Calculated properties

r2SCAN+rVV10 with HSE06 band edges run on SrAu2S2 in I41/amd, interstitial H, in the growth that favours it most finished: energy of defect formation with the Fermi level at the gap centre = 1.64 eV
DFT (r2SCAN) run on Sc5Si3 in P63/mcm finished: G = 76.7 GPa, tensile modulus = 180 GPa, Poisson's ratio ν = 0.18, crystal density = 3.27 g/cm3, bulk modulus B = 91.2 GPa, universal anisotropy = 0.08; vs expt.: density 3.299 g/cm³ (X-ray)
r2SCAN+rVV10 run on Li2Y2USe6 in C2/m finished: electric field gradient Vzz at Li = 0.018 ×10²¹ V/m², electric field gradient asymmetry η at the lithium nucleus = 0.53, magnitude of the Li quadrupole coupling constant = 0.017 MHz, max. NQR freq. (Li) = 0.009 MHz, electric field gradient Vzz at Y = 1.81 ×10²¹ V/m², electric field gradient asymmetry η at the yttrium nucleus = 0.27
DFT (r2SCAN) run on Cu3Au2(121) in P4/m finished: specific surface energy = 1.19 J/m2; vs expt.: Cu0.6Au0.4 (alloy): mean surface energy 0.93 J/m² (1123 K)
r2SCAN+U run on Sr2VF6 in P21/c finished: Pugh's ductility index (B/G) = 1.94, longitudinal sound velocity vL = 4.07 km/s, transverse speed of sound = 2.25 km/s, mean sound speed = 2.50 km/s, θD = 302 K, minimum phonon thermal conductivity = 0.78 W/m·K
MACE-MPA-0 (machine-learned potential) run on SnSe2 in Pa-3 (remark: doubtful: it includes the strain energy of another functional's geometry) finished: formation energy per atom = -0.12 eV atom⁻¹; vs expt.: SnSe2 (P-3m1): formation enthalpy -120 kJ/mol (298 K, thermochemical tables)
r2SCAN+D4 run on Mg2BiAsO6 in Cmcm finished: calculated largest gap near EF = 4.099 eV, calculated E_gap (HOMO-LUMO) = 4.099 eV
DFT (r2SCAN) run on SrCu(SeO3)2 in C2/c (remark: without LO-TO splitting) finished: ω_max(Γ) = 858 cm^-1